DFT results

Task: estimate the r2SCAN+rVV10 result for C13H20Br2O5 in P1.
Answer: elastic constant (C45) 0.5 GPa, elastic constant (C46) -1.7 GPa and elastic constant (C56) 0.0 GPa

Q: What does PET-MAD-S 1.6 (machine-learned potential) give for CHf₂N₄ in P-3m1, trigonal?
A: The bulk modulus is 176 GPa.

Task: estimate the r2SCAN result for La₆Mg₅Sn in Cmmm, orthorhombic.
Answer: electrons per atom (filled shells, La 5d) 2.6, band centre from the Fermi level (filled shells, La 5d) -1.18 eV, electrons per atom (filled shells, La 4f) 0.1, band centre from the Fermi level (filled shells, La 4f) -0.71 eV, electrons per atom (filled shells, Sn 5s) 1.4 and band centre from the Fermi level (filled shells, Sn 5s) -7.14 eV

Q: What does r2SCAN give for Cr₂HgSSe₃ in Imm2, orthorhombic?
A: The Curie temperature is 182 K, the mean field temperature is 309 K, the Curie Weiss temperature is 309 K, the magnon bandwidth is 88 meV, the spin wave stiffness is 95 meV Å² and the exchange stiffness is 1.5 pJ/m.

Task: estimate the HSEsol result for zinc aluminate spinel in Fd-3m, cubic.
Answer: volume 9.2 Å³/atom
Experimentally, it has a volume of 9.44 Å³/atom (diffraction).

Q: What does r2SCAN with HSE06 band edges give for an oxygen self-interstitial (Oᵢ) in Hf₃O₈Sn in P2, monoclinic (at the allowed chemical potentials that minimize its formation energy)?
A: The formation energy with Fermi level at valence band top (charge +4) is 2.23 eV, the formation energy with Fermi level at valence band top (charge +2) is 1.40 eV, the formation energy with Fermi level at valence band top (charge +1) is 1.87 eV, the formation energy with Fermi level at valence band top (charge 0) is 2.89 eV and the formation energy with Fermi level at valence band top (charge -1) is 5.70 eV.

Q: What does PBEsol give for the (100) tetragonal potassium tetrahydroborate surface (d_slab = 9.3 Å)?
A: The surface ionization energy is 6.44 eV.

Task: estimate the r2SCAN shifted to the HSE06 gap result for BaMnP₂S₈ in P-3, trigonal.
Answer: theoretical onset above band gap 0.30 eV, onset of direct absorption at 10 per μm 1.15 eV, direct absorption at 589 nm 29 per μm and efficiency of an ideal solar cell 0.5 μm thick by direct absorption 16.5 %

Task: estimate the r2SCAN+rVV10 result for Co₂Si (100) on a CeO₂ (111) substrate (remark: this method failed a lab check: work of separation).
Answer: work of separation 2.81 J/m²

Q: What does r2SCAN give for AgAl₃ in Pmmn, orthorhombic?
A: The plasma frequency is 8.01 eV, the rms Fermi velocity is 12.1 ×10⁵ m/s, the resistivity times mean free path is 9.78 ×10⁻¹⁶ Ω m², the lowest plasma frequency is 6.47 eV, the highest plasma frequency is 9.38 eV and the resistivity times mean free path along best axis is 7.39 ×10⁻¹⁶ Ω m².

Q: What does r2SCAN give for KSn4(PO4)3 in R3c?
A: The field gradient Vzz (K) is 1.40 ×10²¹ V/m², the field gradient's asymmetry (K) is 0.00, the quadrupole coupling size (K) is 2.05 MHz, the highest NQR line (K) is 1.02 MHz, the field gradient Vzz (P) is -0.43 ×10²¹ V/m² and the field gradient's asymmetry (P) is 0.28.

Q: What does r2SCAN give for MgHfZn6 in Amm2?
A: The states at the Fermi level is 0.31 per eV per atom.

Task: estimate the HSE06+SOC result for holes in Ag2GeTe3 in Cc.
Answer: Seebeck coefficient at 900 K (doping 1e+18 per cm³) -47 μV/K, Seebeck coefficient at 900 K (doping 1e+19 per cm³) 210 μV/K, Seebeck coefficient at 900 K (doping 1e+20 per cm³) 225 μV/K and Seebeck coefficient at 900 K (doping 1e+21 per cm³) 84 μV/K

Q: What does r2SCAN+rVV10 give for Te₅Y₂ in Cmcm, orthorhombic?
A: The mean Bader charge (Y) is 1.82 e and the mean Bader charge (Te) is -0.73 e.

Task: estimate the r2SCAN shifted to the HSE06 gap result for ClCsO₂ in Cmcm, orthorhombic.
Answer: refractive index at 589 nm (along a) 1.78, refractive index at 589 nm (along b) 1.61 and refractive index at 589 nm (along c) 1.53

Q: What does r2SCAN give for BiS₆Ta₃ in R-3c, rhombohedral (temperature: 300)?
A: The share of the heat-carrying phonons' scattering that is by four-phonon collisions at 300 K by the Boltzmann equation in r2SCAN is 10.0 % and the free path beyond which half of the heat is carried at 300 K by the Boltzmann equation in r2SCAN is 57.7 nm.

Q: What does HSE06 give for CaB2O4 in Pbcn?
A: The theoretical least direct gap is 7.30 eV.

Q: What does r2SCAN give for the (010) CdF₇RbZr surface in Cmcm, orthorhombic (top layer half a plane of Rb, then F, from the bulk band edges)?
A: The surface electron affinity is 1.18 eV.

Task: estimate the r2SCAN result for Al₅MnRu₄ in P4/mmm, tetragonal.
Answer: net moment 0.00 μB/atom

Task: estimate the r2SCAN shifted to the HSE06 gap result for 3R-CuLaO₂.
Answer: onset of direct absorption at 1 per μm 3.99 eV, theoretical onset above band gap 0.12 eV, onset of direct absorption at 10 per μm 4.20 eV, direct absorption at 589 nm 0.00 per μm and efficiency of an ideal solar cell 0.5 μm thick by direct absorption 0.0 %

Task: estimate the DD-RSH-CAM result for a vacant oxygen site (Vac_O) in Hf₃N₂O₃ in Cm, monoclinic (Wyckoff site 2a, x = 0.91, y = 0, z = 0.82).
Answer: transition level above valence band (-1/-2) 4.90 eV and transition level below conduction band (-1/-2) 0.46 eV

Task: estimate the r2SCAN+rVV10 with HSE06 band edges result for a fluorine atom occupying a tellurium lattice site (F_Te) in ordered Cd₀.₈₇₅Zn₀.₁₂₅Te in F-43m, cubic (Wyckoff site 16e at 0.38, 0.38, 0.38, growth conditions giving the lowest defect formation energy).
Answer: formation energy with Fermi level in mid gap 1.47 eV

Task: estimate the r2SCAN+rVV10 result for Ce₃S₈Tl₄Y in R-3m, rhombohedral.
Answer: nearest neighbours (Y–S) 2.77 Å, nearest neighbours (Ce–S) 2.84 Å and nearest neighbours (Tl–S) 3.22 Å

Task: estimate the r2SCAN result for Fe₅Ni in Cmmm, orthorhombic.
Answer: mean Bader charge (Fe) 0.08 e and mean Bader charge (Ni) -0.42 e